| Crystal | Symmetry | System | Functional | Remark | Result | experiment |
|---|---|---|---|---|---|---|
| Mn2NaAs2 | No. 164 | - | DFT (r2SCAN) | - | magnetization M 0.00 Bohr magnetons per atom | - |
| hexagonal La2O3 | - | P = 4 GPa | PET-OMAD-S (machine-learned potential) | doubtful: it relaxed to a cell whose proportions differ from the given one's by over 8% | frequency of the lowest Γ-point optical mode (negative values denote imaginary frequencies) 115.1 1/cm | - |
| CdI2-type HfSe2 | - | nanosheet, 4L | PBE+D3(BJ) | - | cleavage energy E_cl 0.47 J/m² | - |
| PtRhTe2 | R3m | - | r²SCAN+rVV10 | - | largest principal value of the plasma frequency tensor 6.65 eV; mean in-plane plasma energy ħω_p 6.65 eV | - |
| In2Sr | No. 194 | - | DFT (PBEsol) | - | E_f -0.51 eV per atom | - |
| CsCl-type AuLu | - | biaxially strained by -1.5% in the (001) plane | DFT (PBEsol) | - | volumetric mass density 14.88 g/cm3; average distance from each atom to its closest neighbor 2.999 Å; shortest Au–neighbor distance in the first coordination shell 2.999 Å; largest Au–ligand distance in the first coordination shell 2.999 Å; out-of-plane strain normal to (001) 1.622 % | - |
| zircon (ZrSiO4) | - | - | r²SCAN+rVV10 | - | magnetization M 0.00 Bohr magnetons per atom | - |
| B2CTe | No. 160 | - | rVV10 | - | cell volume per atom 13.1 Å^3/atom | - |
| SmN | Fm-3m | - | hybrid DFT (HSE06) | 4f levels left out | calculated E_gap 0.67 eV | SmN (Fm-3m): optical gap = 1.3 eV (give or take 0.1, at an unstated temperature, by optical reflection and transmission, on a polycrystalline film) |
| Al2MgGeN4 | No. 82 | - | DFT (PBEsol) | - | frequency of the lowest Γ-point optical mode (negative values denote imaginary frequencies) 267.6 1/cm; orientationally averaged electronic relative permittivity ε_r,∞ 4.904; average κ_L at room temperature 81.84 W m-1 K-1; κ_lat ⊥ c at room temperature 83.85 W m-1 K-1; κ_L,c(300 K) 77.82 W m-1 K-1; κ_l,avg (300 K, no isotope scattering) 92.58 W m-1 K-1 | - |
| LiYZnPo3 | Cmc21 | - | r²SCAN+rVV10 | - | volumetric mass density 6.70 g/cm3; energy relative to the most stable decomposition products 62 meV per atom; cohesive energy per atom 3.36 eV per atom | - |
| HgF2 | No. 225 | uniaxial [111] strain of -1.6% | PBE+D3(BJ) | - | cell volume per atom 14.6 Å^3/atom | unstrained HgF2 (Fm-3m): volume = 14.17 Å³/atom (diffraction) |
| Al3MoSc3Ge2 | No. 189 | - | DFT (PBEsol) | - | highest magnetic moment on any atom 0.47 μB; net magnetization 0.00 T; Fermi-level spin polarization magnitude 0.0 %; ferromagnetic stabilization energy relative to the lowest competing magnetic order -10 meV per magnetic atom | - |
| LuBr2 | No. 164 | - | r²SCAN+rVV10 | - | cell volume per atom 27.0 Å^3/atom | - |
| AcCrSrO4 | No. 107 | - | r²SCAN+U | - | magnetization M 0.00 Bohr magnetons per atom | - |
| AlTlO2 | No. 155 | thallium vacancy | r²SCAN, against HSE06's band edges | - | donor energy level below the bottom of the conduction band 3.41 eV; acceptor level above the VBM 0.69 eV; energy separation between the deepest defect level and the nearest band edge 0.69 eV | - |
| NaLi4CuN2 | P6/mmm | - | hybrid DFT (HSE06) | - | cell volume per atom 11.9 Å^3/atom | - |
| TiKCl3 | No. 12 | - | r²SCAN+U+rVV10 | - | volumetric mass density 2.53 g/cm3; energy relative to the most stable decomposition products -17 meV per atom | - |
| TiZr2O3 | No. 174 | - | DFT (r2SCAN) | - | magnetization M 0.00 Bohr magnetons per atom | - |
| altaite (PbTe) | - | - | PET-OMAD-S (machine-learned potential) | - | bulk modulus K 39 GPa | bulk modulus = 41 GPa (cubic, 293 K, polycrystal average from single-crystal data) |
| ilmenite-type SnTiO3 | - | - | r²SCAN+rVV10 | - | calculated E_gap 1.23 eV | band gap = 1.82 eV (powder, diffuse reflectance) |
| MnBi2Se2Te2 | P1 | - | DFT (LDA) | - | largest atomic spin magnetic moment 4.519 μB | - |
| L21-AlTiNi2 | - | - | DFT (r2SCAN) | - | electrical resistivity due to phonon scattering at room temperature in the direction of highest conductivity, calculated with r²SCAN 41.94 uOhm cm; resistivity ratio of the least conductive to the most conductive direction at the r2SCAN level 1; phonon-limited resistivity at 77 K from the Ziman formula (r2SCAN) 7.60 uOhm cm; r2SCAN relative temperature coefficient of the electron-phonon resistivity, d(ln ρ)/dT, at room temperature 0.35 % per K; τ_Drude (300 K, r2SCAN) 6.2 fs; ħω_p (r²SCAN) 4.35 eV | - |
| LiZr | No. 221 | - | RPBE | without LO-TO splitting | highest-frequency Γ mode without LO–TO splitting 389 1/cm | - |